Calculated properties

Q: What does DFT-PBEsol give for orthorhombic ordered TaNiGe$_{0.5}$Si$_{0.5}$ (Pmc2$_1$)?
A: The DOS within ~0.4 eV of E$_F$ is 0.556 states/eV per atom.

Task: estimate the DFT-HSE06 result for tetragonal Cs$_2$PdH$_2$ (I4/mmm).
Answer: computed minimum vertical band gap 2.063 eV

Q: What does DFT-r2SCAN give for a disordered solid solution of (Ta$_{0.25}$Ti$_{0.75}$)$_2$GaC (P6$_3$/mmc)?
A: The E$_{form}$ is -0.8 eV atom⁻¹.

Q: What does DFT-r2SCAN give for tetragonal SrIr$_3$Ga$_4$ (P4/mmm) (remark: metallic, and in good metals electrons carry most of the heat)?
A: The B/G is 3.68, the longitudinal sound velocity is 4.15 km/s, the shear wave velocity is 1.85 km/s, the mean acoustic wave velocity is 2.09 km/s, the Debye temperature (Θ$_D$) is 236 K and the theoretical minimum κ$_L$ is 0.63 W/(m·K).

Task: estimate the rVV10 result for trigonal InAl$_3$P$_3$N (P3m1).
Answer: softest optical mode frequency at q = 0 (negative if unstable) 57.67 cm⁻¹

Task: estimate the r²SCAN with HSE06 band edges result for $\mathrm{N_{Ge}}$ in orthorhombic dicalcium germanide.
Answer: number of unpaired electrons (q = +1) 0.00 and number of unpaired electrons (q = 0) 1

Q: What does AM05 give for rock-salt GaN (Fm-3m) (+4.5% biaxial strain in the (110) plane)?
A: The softest optical mode frequency at q = 0 (negative if unstable) is -154.2 cm⁻¹.

Q: What does DFT-r2SCAN give for monoclinic SrP$_5$ (P2$_1$/m)?
A: The 44 component of the elastic stiffness tensor in Voigt notation is 23.4 GPa, the 55 component of the elastic stiffness tensor in Voigt notation is 22.6 GPa, the 66 component of the elastic stiffness tensor in Voigt notation is 24.2 GPa, the 15 component of the elastic stiffness tensor in Voigt notation is -11.8 GPa, the 25 component of the elastic stiffness tensor in Voigt notation is -7.5 GPa and the 35 component of the elastic stiffness tensor in Voigt notation is -11.1 GPa.

Task: estimate the DFT-r2SCAN result for hexagonal Ca$_3$NiGa$_3$Ge$_2$ (P$\bar{6}$2m).
Answer: magnitude of the Ni quadrupole coupling constant 14.2 MHz, highest nuclear quadrupole resonance frequency of nickel 7.11 MHz, electric field gradient (EFG) V$_{zz}$ at gallium nuclei -6.46 ×10²¹ V/m², quadrupole asymmetry parameter for gallium 0.11, magnitude of the Ga quadrupole coupling constant 26.7 MHz and highest nuclear quadrupole resonance frequency of gallium 13.4 MHz

Task: estimate the DFT-r2SCAN result for orthorhombic La$_3$YGe$_2$ (Immm).
Answer: average Bader volume per La atom 27.7 Å3, average Bader volume per Y atom 21.0 Å3 and average Bader volume per Ge atom 36.7 Å3

Q: What does DFT-r2SCAN give for NdPd3S4 (Pm-3n)?
A: The compression modulus is 112 GPa.

Task: estimate the DFT (LDA) result for monoclinic ordered GeS$_{0.5}$Se$_{0.25}$Te$_{0.25}$ (Cm) (remark: without LO-TO splitting).
Answer: highest phonon wavenumber at q = 0 (without LO–TO splitting) 243 cm⁻¹

Q: What does DFT-r2SCAN give for Sc13Zr3 (Amm2)?
A: The net magnetic moment μ is 0.0 μB per atom.

Q: What does DFT-HSE06 give for Te substituting for I (5-fold site) in CsCaI3 (Cmcm) (1 in 18)?
A: The substitutional energy is 2.1 eV.

Q: What does DFT-r2SCAN give for hexagonal ZrNiAs (P6$_3$/mmc)?
A: The Zr 4d electron count per atom (filled states) is 3.2, the E$_F$-referenced center of mass of the occupied Zr 4d partial DOS is -2.62 eV, the Ni 3d electron count per atom (filled states) is 8.8, the E$_F$-referenced center of mass of the occupied Ni 3d partial DOS is -2.35 eV, the As 4s electron count per atom (filled states) is 1.5 and the E$_F$-referenced center of mass of the occupied As 4s partial DOS is -12.44 eV.

Q: What does r²SCAN+rVV10 give for the LiCl(100)/CaMoO$_4$(001) interface?
A: The work of interfacial separation is 0.738 J/m2, the minimum distance across the interface d$_{min}$ is 1.97 Å and the interface dipole potential step ΔV is 0.0213 eV.

Q: What does DFT-r2SCAN give for CrB-type YbSi (Cmcm)?
A: The electric field gradient (EFG) V$_{zz}$ at silicon nuclei is -2.88 ×10²¹ V/m² and the quadrupole asymmetry parameter for silicon is 0.79.

Task: estimate the OFR2 result for tetragonal CoNiP (P4/nmm) (+3% equibiaxial strain in (100), other strain components zero).
Answer: strain energy per atom 28.76 meV/atom and average in-plane stress (tensile positive) 14.13 GPa

Q: What does TASK give for triclinic C$_5$H$_3$IN$_2$O$_2$ (P1) (under an applied pressure of 4 GPa) (remark: doubtful)?
A: The electron effective mass is 2.43 m_0.

Task: estimate the r²SCAN+rVV10 result for the (22$\bar{1}$) monoclinic Cs$_4$ON$_{10}$ surface (C2) (remark: perhaps lowered by a distortion).
Answer: surface energy per unit area 0.3 J/m2

Q: What does DFT-r2SCAN give for tetragonal Sc$_2$TiSnC (P4/mmm)?
A: The Sn 5p electron count per atom (filled states) is 3.3, the E$_F$-referenced center of mass of the occupied Sn 5p partial DOS is -2.91 eV, the C 2p electron count per atom (filled states) is 3.5 and the E$_F$-referenced center of mass of the occupied C 2p partial DOS is -3.25 eV.

Task: estimate the DFT-r2SCAN result for SrMg6Si2 (P4/mmm).
Answer: shear elastic modulus 34.6 GPa, elastic modulus 83.5 GPa, Poisson's ratio ν 0.21, ρ$_{calc}$ 2.36 g/cm^3, bulk modulus (K) 47.6 GPa and universal anisotropy index A^U 0.04

Q: What does DFT-r2SCAN give for orthorhombic YScOSe$_2$ (Pnma)?
A: The net magnetic moment μ is 0.0 μB per atom.

Task: estimate the DFT-r2SCAN result for monoclinic BaZrSi$_2$O$_7$ (C2).
Answer: O 2p electron count per atom (filled states) 5.1 and O 2p-band center vs. VBM (occupied states) -2.36 eV

Q: What does DFT-r2SCAN give for SrZn2MoN4 (P212121)?
A: The computed electronic band gap is 1.6 eV.

Task: estimate the DFT-r2SCAN result for tetragonal ScMgPd$_4$Ga$_2$ (P4/mmm).
Answer: Fermi-level DOS projected onto Sc 3d orbitals (per eV per Sc atom) 0.62, Fermi-level DOS projected onto Pd 4d orbitals (per eV per Pd atom) 0.28, Fermi-level DOS projected onto Ga 4s orbitals (per eV per Ga atom) 0.076 and Fermi-level DOS projected onto Ga 4p orbitals (per eV per Ga atom) 0.63

Q: What does DFT-r2SCAN give for monoclinic RbTlPdF$_3$Br (Pm)?
A: The electron effective mass is 1.40 m_0.

Task: estimate the r²SCAN+rVV10 result for tetragonal BaGeP$_2$ (I$\bar{4}$2d) (at T = 300 K).
Answer: cubic anharmonicity of the forces at classical thermal amplitudes as a percentage of the harmonic term 19, four-phonon scattering as a percentage of all scattering of heat-carrying phonons 14 and tunnelling contribution as a percentage of thermal conductivity 8

Task: estimate the r²SCAN+rVV10 result for monoclinic LaIn$_{15}$Sb$_{16}$ (Cm).
Answer: computed electronic band gap 0.2 eV

Task: estimate the r²SCAN+rVV10 result for rhombohedral Bi$_6$GeTe$_{10}$ (R$\bar{3}$m).
Answer: E$_{form}$ -0.2 eV atom⁻¹
In the lab, it shows a formation enthalpy of -0.1907 eV/atom (powder, 298 K, EMF of concentration cells).

Task: estimate the r²SCAN with HSE06 band edges result for V3Si on GaSb(001) (remark: this method failed a lab check: a barrier's change between two contacts on one III–V crystal; this method failed a lab check: a barrier's change between two nitrides or other such compounds on Si or Ge).
Answer: n-type barrier height 0.29 eV and p-type barrier height 0.24 eV

Task: estimate the HSE06+BSE result for SO3 (P21/c).
Answer: binding energy E$_{bind}$ of the lowest momentum-direct exciton 2.233 eV, excitation energy of the lowest-lying bright excitonic state 5.808 eV, strong-absorption onset (α = 10 μm⁻¹) 5.663 eV, R(589 nm) 6.724 % and RI at 589 nm 1.700